{"formula": "Mn3VB4", "sg": "#6", "xc": "DFT (r2SCAN)", "ρ_calc [g/cm3]": 6.25, "E_hull (compound itself excluded from the hull) [meV/atom]": 51, "crystal binding energy relative to isolated atoms [eV/atom]": 5.42, "total density of states (TDOS) at EF [per eV per atom]": 0.48}
{"formula": "TaTiNaS4", "sg": "#10", "case": "wavelength: 633, thickness: 10", "xc": "DFT-PBEsol", "smallest principal plasma frequency ħω_p [eV]": 0.99, "power reflection coefficient at 633 nm [%]": 41, "plasmonic figure of merit −ε′/ε″ at 633 nm": 0.00, "CIELAB L*": 61, "a* (redness/greenness)": 10, "color coordinate b*": 21}
{"formula": "YKS2", "sg": "#166", "case": "at 6 GPa", "xc": "HSE06@PBE", "computed minimum direct energy gap [eV]": 3.834}
{"formula": "beta-GaNi", "xc": "DFT (LDA)", "average DOS within approximately ±0.2 eV of the Fermi level [states/eV per atom]": 0.406, "mean Fermi speed [10⁵ m/s]": 7.292}
{"formula": "Be2C", "sg": "Fm-3m", "case": "+0.8% uniaxial strain along [111]", "xc": "PET-OMAD-S+D3(BJ) (machine-learned potential)", "E_strained − E_unstrained [meV/atom]": 0.591, "σ (uniaxial, tension positive) [GPa]": 3.602}
{"formula": "sodium nickel fluoride", "sg": "#63", "expt.": "volume 11.26 Å³/atom (293 K, diffraction)", "xc": "r2SCAN+U", "mean atomic volume [A^3/atom]": 11.0}
{"formula": "SrTh4O9", "sg": "I-4", "xc": "DFT (r2SCAN)", "magnetization M [μ_B/atom]": 0.00}
{"formula": "tetragonal strontium disilicide", "xc": "DFT (r2SCAN)", "hyperbolic bandwidth [eV]": 0.00, "metric chroma (C*)": 13, "CIELAB L*": 72, "a* (redness/greenness)": 9, "color coordinate b*": 10, "smallest principal plasma frequency ħω_p [eV]": 2.86}
{"formula": "V5Li2O12", "sg": "#1", "xc": "r2SCAN+U", "heat of formation [eV/atom]": -2.39}
{"formula": "ordered HfSSe0.5Te0.5", "sg": "#156", "xc": "r2SCAN+rVV10", "average DOS within approximately ±0.2 eV of the Fermi level [states/eV per atom]": 0.289}
{"formula": "Sn2Ir2NbSb", "sg": "#156", "xc": "DFT (r2SCAN)", "mean atomic volume [A^3/atom]": 20.8}
{"formula": "LiOH·H2O", "sg": "#12", "expt.": "volume 7.59 Å³/atom (diffraction)", "xc": "DFT (r2SCAN)", "mean atomic volume [A^3/atom]": 7.5}
{"formula": "pyrite-type osmium diselenide", "xc": "hybrid DFT (HSE06)", "computed minimum direct band gap [eV]": 0.64}
{"formula": "copper indium diselenide", "sg": "#115", "case": "at 1 GPa", "expt.": "CuInSe2 (chalcopyrite, I-42d) at ambient pressure: band gap 1.02 eV (approximate)", "xc": "vdW-DF2", "computed band-gap energy [eV]": 0.00}
{"formula": "AlB2-type scandium diboride", "xc": "DFT-PBEsol", "remark": "without LO-TO splitting", "highest phonon wavenumber at q = 0 (without LO–TO splitting) [1/cm]": 768}
{"formula": "Ir2Pa2Y3", "sg": "#5", "xc": "DFT (r2SCAN)", "transport spin polarization (negative if minority spins dominate) [%]": -10, "smallest principal value of the plasma frequency tensor [eV]": 1.22, "highest Drude plasma frequency along any direction [eV]": 1.43, "resistivity–MFP product [10⁻¹⁶ Ω m²]": 37.9, "product of bulk resistivity and mean free path along the most favourable axis [10⁻¹⁶ Ω m²]": 31.4, "resistivity–mean free path product along the least favorable axis [10⁻¹⁶ Ω m²]": 42.5}
{"formula": "La3Fe2Si2P", "sg": "I4/mmm", "xc": "DFT (r2SCAN)", "largest atomic magnetic moment [Bohr magnetons]": 2.47, "Js [T]": 0.00, "unsigned degree of spin polarisation at EF [%]": 0.0, "ferromagnetic stabilization energy relative to the lowest competing magnetic order [meV per magnetic atom]": -137}
{"formula": "In2SiH2Te2", "sg": "#44", "xc": "hybrid DFT (HSE06)", "computed minimum direct band gap [eV]": 2.00}
{"formula": "SnGaSrH", "sg": "#156", "case": "+1.6% biaxial strain in the (0001) plane, other dimensions held", "xc": "HSE06@PBE", "computed minimum direct energy gap [eV]": 0.982}
{"formula": "Bi2LaCs3", "sg": "#72", "xc": "r2SCAN+rVV10", "mean atomic volume [A^3/atom]": 54.1}
{"formula": "Be3CuCo2", "sg": "#123", "case": "no spin", "xc": "DFT (r2SCAN)", "compression modulus [GPa]": 189}
{"formula": "VMnLiO4", "sg": "#63", "xc": "PBEsol+DMFT at 600 K", "relative DMFT spectral weight of the magnetic ions at the poorer gap edge (taken as 0 for no gap or a gap set by a wide band) [%]": 1, "DMFT lasting moment m averaged over the Mn sites [Bohr magnetons]": 4.8}
{"formula": "Al2RhTi", "sg": "#156", "xc": "DFT-PBEsol", "mean atomic volume [A^3/atom]": 15.2}
{"formula": "potassium tantalate", "sg": "#221", "case": "-3.6% biaxial strain in the (001) plane", "expt.": "unstrained KTaO3 (perovskite, Pm-3m): electron mass 0.8 m_e (density-of-states, Seebeck coefficient)", "xc": "DFT-PBE", "conduction-band effective mass [m_e]": 0.39}